DFT results

1. SrMg₂Sb₂ in C2/m, #12: GGA-PBEsol lattice constant a 8.137 Å, lattice constant b 4.706 Å, lattice constant c 7.758 Å, density 4.245 g/cm³, mean distance to the nearest neighbour 2.961 Å, mean distance from Sr to its 6 nearest neighbours 3.354 Å; vs lab value: SrMg2Sb2 (Al2CaSi2 type, P-3m1): density 4.2 g/cm³ (X-ray density)
2. NbCu in P6₃/mmc, #194: r2SCAN meta-GGA lattice constant a 4.009 Å, lattice constant c 4.689 Å, density 7.960 g/cm³, mean distance to the nearest neighbour 2.470 Å
3. vacancy-ordered double perovskite rubidium hexachlorostannate(IV) in Fm3̄m, #225, 2 GPa: r2SCAN meta-GGA lattice constant a 9.834 Å, density 3.508 g/cm³, mean distance to the nearest neighbour 2.664 Å, shortest distance from Rb to its first shell of neighbours 3.477 Å, longest distance from Rb to its first shell of neighbours 3.477 Å, change in volume -9.208 %; vs lab value: Rb2SnCl6 (K2PtCl6 type (J11), Fm-3m) at ambient pressure: a = 10.12 Å
4. γ-CuTi-type ZrAg, 6 GPa: GGA-PBEsol lattice constant a 3.398 Å, lattice constant c 6.421 Å, density 8.921 g/cm³, mean distance to the nearest neighbour 2.836 Å, shortest distance from Zr to its first shell of neighbours 2.863 Å, longest distance from Zr to its first shell of neighbours 3.407 Å; vs lab value: ZrAg (P4/nmm) at ambient pressure: a = 3.468, c = 6.603 Å (diffraction)